DFT results

## trigonal ScVCO2 [P3m1, #156]
r2SCAN+rVV10 results
net magnetic moment μ: 0.00 Bohr magnetons per atom

## tetragonal TiWIrCu [P4mm, #99]
DFT-PBE results
remark: doubtful: it includes the strain energy of another functional's geometry
formation enthalpy: -0.14 eV atom⁻¹

## monoclinic CaSi2CN2 [P21, #4]
DFT-r2SCAN results
formation enthalpy: -1.02 eV atom⁻¹

## WCoSi [Pnma]
DFT-r2SCAN results
maximum magnetic moment on an individual atom: 0.32 μB
saturation magnetization: 0.00 T
magnitude of the spin polarization at the Fermi level: 0.0 %
ferromagnetic stabilization energy relative to the lowest competing magnetic order: -2 meV per magnetic atom

## monoclinic Ti4NbRuC3N3 [Pm, #6]
DFT-PBEsol results
average nearest-neighbor distance around Nb (CN = 6): 2.170 Å
average nearest-neighbor distance around Ru (CN = 6): 2.181 Å

## cubic MgO [Fm-3m, #225], at 3 GPa
GW (G₀W₀@PBE) results
computed E_gap: 7.38 eV
experimental value: MgO (magnesia, Fm-3m) at ambient pressure: band gap = 7.8 eV

## tetragonal RbCrCl3 [P4/mbm, #127]
r2SCAN+U+rVV10 fit to orders results
magnon bandwidth from energy mapping: 96 meV
θCW (fit to energies of magnetic configurations): 370 K
spin-wave stiffness constant from a fit to the energies of magnetic configurations: 171 meV Å²

## rock-salt ZrN [Fm-3m], at 16 GPa
DFT-PBE results
density of states within about 0.2 eV of the Fermi energy: 0.313 states/eV per atom
average Fermi velocity: 10.71 10⁵ m/s

## Cu2ScAlS4 [I-4]
DFT-r2SCAN results
mass density: 3.47 g/cm³
E_coh: 4.55 eV atom⁻¹

## B1 TiC, +2.25% shear strain between [110] and [001]
DFT-PBEsol results
electron-phonon resistivity at 300 K: 12.1 micro-ohm cm
experimental value: unstrained TiC (cubic, Fm-3m): resistivity = 52.5 μΩ cm

## tetragonal Cs2MgH4 [I4/mmm, #139]
DFT-r2SCAN results
net magnetic moment μ: 0.00 Bohr magnetons per atom

## AgO [Fm-3m], wavelength: 633, thickness: 10
DFT-r2SCAN results
CIE 1976 colour parameter b*: 20
C* value in CIELAB colour space: 21
total solar absorptance of a smooth, flat surface: 15 %
luminous transmittance in daylight (10 nm film): 77 %
width of the photon-energy interval showing hyperbolic behaviour: 0.00 eV
reflectance difference between polarizations at 633 nm: 0 points

## AgS2 [Pa-3]
DFT-r2SCAN results
mass density: 4.80 g/cm³
formation energy with respect to competing phases: -18 meV atom⁻¹
E_coh: 3.01 eV atom⁻¹
Fermi-level density of states: 0.44 per eV per atom

## LuRuO4 [P21/c], transition: Néel
r2SCAN fit to orders, Monte Carlo results
Néel temperature from energy mapping: 135 K

## Cr8O11 [P2]
r2SCAN+U results
computed E_gap: 1.00 eV

## Ag2PtCl6 [Fm-3m]
DFT-PBEsol results
formation enthalpy: -0.31 eV atom⁻¹

## rhombohedral Sr2MgPt3 [R-3m, #166]
DFT-PBE results
net magnetic moment μ: 0.00 Bohr magnetons per atom

## tetragonal CsCo2O4 [I-4, #82]
r2SCAN+U results
maximum magnetic moment on an individual atom: 2.86 μB
saturation magnetization: 0.09 T
ferromagnetic stabilization energy relative to the lowest competing magnetic order: -466 meV per magnetic atom

## hexagonal RbHTe [P63mc, #186]
DFT-r2SCAN results
net magnetic moment μ: 0.00 Bohr magnetons per atom

## rhombohedral LuScO3 [R3c, #161]
DFT-PBE results
mass density: 6.95 g/cm³
formation energy with respect to competing phases: 41 meV atom⁻¹
E_coh: 7.03 eV atom⁻¹

## SrLaBr5 [Cc]
DD-r2SCANH with spin-orbit coupling results
difference between the lowest direct and fundamental band gaps (E_dir − Eg) in DD-r2SCANH: 0.17 eV

## trigonal SnSeTe [P3m1, #156], (11-20) face, 8.3 Å film
DFT-r2SCAN results
density of states within about 0.2 eV of the Fermi energy: 0.412 states/eV per atom

## orthorhombic LuPtSn [Pnma, #62]
DFT-r2SCAN results
net magnetic moment μ: 0.00 Bohr magnetons per atom

## SrPbP2Se6 [P-1]
r2SCAN+rVV10 results
mass density: 5.23 g/cm³
E_coh: 3.61 eV atom⁻¹

## tetragonal InAl3P4 [P-4m2, #115]
DFT-PBEsol results
elastic constant C13: 63.10 GPa
elastic constant C33: 116.8 GPa
elastic constant C44: 54.19 GPa
ν_VRH: 0.282
Vickers hardness (empirical model): 6.288 GPa
longitudinal acoustic velocity (polycrystalline average): 6.683 km/s

## rhombohedral RbLuO2 [R-3m, #166]
DFT-HSE06 results
formation enthalpy: -2.74 eV atom⁻¹

## monoclinic KN3 [C2/m, #12]
r2SCAN, harmonic results
r2SCAN-calculated lowest optical vibrational frequency at Γ (minus sign for imaginary modes): 118 cm^-1
largest vibrational wavenumber at the Brillouin-zone centre (r2SCAN, LO shift omitted): 2148 cm^-1
DFT (r2SCAN) frequency of the lowest-lying period-doubling lattice mode (imaginary taken as negative): 38 cm^-1
r2SCAN imaginary soft-mode frequency (most negative value, 0 if none): 0 cm^-1
r²SCAN maximum phonon frequency ω_max: 2231 cm^-1
avg. phonon freq. (DFT, r2SCAN): 487 cm^-1
experimental value: KN3 (I4/mcm): highest zone-centre phonon = 2030 cm⁻¹ (powder, IR spectroscopy)

## tetragonal LaNiAsN [P4/nmm, #129]
DFT-r2SCAN results
electron-phonon resistivity at 300 K: 43.9 micro-ohm cm

## tetragonal MgRhH [P4/mmm, #123]
DFT-r2SCAN results
formation enthalpy: -0.46 eV atom⁻¹

## diaspore (AlO(OH)) [Pnma, #62]
r2SCAN+rVV10 results
mass density: 3.41 g/cm³
formation energy with respect to competing phases: -23 meV atom⁻¹
E_coh: 5.49 eV atom⁻¹
experimental value: density = 3.4 g/cm³ (diaspore, specific gravity)

## rhombohedral Ba2LaSbO6 [R-3, #148]
DFT-r2SCAN results
net magnetic moment μ: 0.00 Bohr magnetons per atom

## tetragonal SrCu2O2 [I41/amd, #141], gap: HSE06, wavelength: 589, thickness: 500
r2SCAN with independent particles and HSE06's gap, at 589 nm results
sub-direct-gap refractive index n(589 nm): 2.35
refractive-index anisotropy Δn at 589 nm (when below the direct energy gap): 0.078